At the r2SCAN+U level, KMnMo2O8 (P-1, #2) shows a mean electron mass of 15.00 electron masses.

At the r²SCAN level, CuAuF5 (P-1, #2) shows a mean electron mass of 2.50 electron masses.

At the HSE level, SrTiO3 (Amm2) shows a mean electron mass of 0.62 electron masses. Experiment gives SrTiO3 (Pm-3m) an electron mass of 1.8 mₑ (roughly, a density-of-states mass, at light doping, below 9 K, from the electronic specific heat, on Nb-doped single crystals).

At the r2SCAN+D3(BJ) level, Mg2Cd3SSe4 (R3m, #160) shows a mean electron mass of 0.15 electron masses.

At the r2SCAN+rVV10 level, Ag2PbF6 (P-1, #2) shows a mean electron mass of 2.30 electron masses.

According to GGA-PBEsol, K3In2Br5 (I4/mmm, #139) (-2.4% (100) biaxial strain) has a mean electron mass of 0.31 electron masses.

According to HSE, MgLu2HfO6 (R3) has a mean electron mass of 0.44 electron masses.

According to r²SCAN, CsKGa2H8 (R-3, #148) has a mean electron mass of 0.64 electron masses.